Simulation summary

Formula	Symmetry	Case	experiment	Theory	Remark	Result
AlIn3N4	Cm	-	-	PBE	-	calculated electronic band gap 0.33 eV
Rb2AgAuBr6	C2/m	-	-	r²SCAN+rVV10	or more	electron effective mass in the heaviest direction 50 mₑ
double perovskite Ba2InSbO6	-	-	Ba2InSbO6 (tetragonal): density = 7.33 g/cm³	r²SCAN+rVV10	-	density ρ 7.15 g cm⁻³; decomposition energy (negative if stable) -90 meV/atom; E_coh per atom 5.19 eV/atom
ZrSn(BO3)2	R-3	-	-	DD-r²SCANH with spin-orbit coupling	-	DD-r2SCANH minimum direct gap minus fundamental gap 0.04 eV
NaRe2O6	Fm-3m	wavelength: 633, thickness: 10	-	r2SCAN	-	lowest plasma energy ħω_p over all polarisations 6.10 eV; optical transmission window width above the lowest-energy plasmon 0.90 eV; reflectivity at 633 nm 93 %; Q_LSP (−ε′/ε″) at 633 nm 9.77; CIE 1976 lightness (L*) 94; a* (+ red, − green) -19
CuGaGe2P4	I-4	-	-	r²SCAN+rVV10	-	ΔEf -0.24 eV/atom
BaSrSn2P2	P4mm	-	-	r2SCAN	-	density ρ 4.72 g cm⁻³; decomposition energy (negative if stable) 30 meV/atom; E_coh per atom 3.71 eV/atom; N(EF) 0.32 per eV per atom
SiGe3O8	Immm	-	-	PET-OMAD-S (machine-learned potential)	-	bulk elastic modulus 236 GPa
LiNiH2	P4/mmm	-	-	PBE	-	density of states within about 0.4 eV of the Fermi energy 0.223 states/eV per atom; GH 64.75 GPa; E_Hill 161.8 GPa; highest Γ-point phonon frequency of the simulation cell 1224 cm-1; enthalpy of mixing ΔH_mix from the Fm-3m end members NiH and LiH 1.885 meV/atom; Poisson's ratio (Hill) 0.249
Li7Ni2As3	P3m1	-	-	r2SCAN	-	density ρ 4.30 g cm⁻³; decomposition energy (negative if stable) 99 meV/atom; E_coh per atom 3.01 eV/atom; N(EF) 0.31 per eV per atom
Ti2ScN	P63/mmc	-	-	PBEsol	-	bulk elastic modulus 122 GPa
Ni3Pt4Al5	P-3m1	-	-	the learned potential PET-OMATPES, at its own relaxed structure and not DFT's	-	V_atom (MLIP) 13.37 Å³/atom; MLIP formation energy -0.797 eV/atom; energy above competing phases from a machine-learned potential 88 meV/atom
Li5Te2I	P3m1	-	-	HSEsol	-	mean atomic volume 24.9 Å³/atom
NaY2InSe4	C2/m	-	-	r²SCAN+rVV10	-	mean atomic volume 26.8 Å³/atom
rock-salt NbC	Fm-3m	+1.2% uniaxial strain along [110]	-	r2SCAN	-	frequency of the lowest Γ-point optical mode (negative values denote imaginary frequencies) 497.6 cm-1
Ag4TeSe3S4	P1	-	-	PBEsol	-	density ρ 5.65 g cm⁻³
Li2MgSnSe4	Pmn21	-	band gap = 2.62 eV (orthorhombic diamond-like, powder, 300 K, UV-vis-NIR diffuse reflectance)	HSE06	-	calculated minimum direct band gap 2.64 eV
MgOsSi	P4/nmm	-	-	PBEsol	-	room-temperature resistivity 22.9 μΩ-cm
TaOs2B6	Cmcm	no spin	-	r2SCAN	-	modulus of rigidity (G) 249 GPa; elastic modulus 593 GPa
RbO3Cl	R3m	-	volume = 17.51 Å³/atom (diffraction)	PBE+D3(BJ)	-	mean atomic volume 17.9 Å³/atom
TiN	-	-	volume = 9.49 Å³/atom (diffraction)	CHGNet 0.3.0 (machine-learned potential)	-	mean atomic volume 9.6 Å³/atom
Ti3N2H	P-3m1	-	-	r2SCAN	-	density ρ 5.10 g cm⁻³; E_coh per atom 5.80 eV/atom; N(EF) 0.61 per eV per atom
rutile RuO2	-	no spin	RuO2 (P42/mnm): cohesive energy = 5.02 eV per atom (heats of formation); RuO2 (tetragonal, P42/mnm): density = 6970 kg/m³, or 6.97 g/cm³ (298 K)	r2SCAN	-	density ρ 7.09 g cm⁻³; E_coh per atom 5.18 eV/atom; N(EF) 0.488 per eV per atom
Al2GaN3	Immm	-	-	PBEsol	-	direction-averaged hole mass mh (harmonic mean) 0.718 mₑ; GH 197.1 GPa; E_Hill 469.6 GPa; Poisson's ratio (Hill) 0.191; speed of sound (longitudinal, polycrystalline) 9.875 km s⁻¹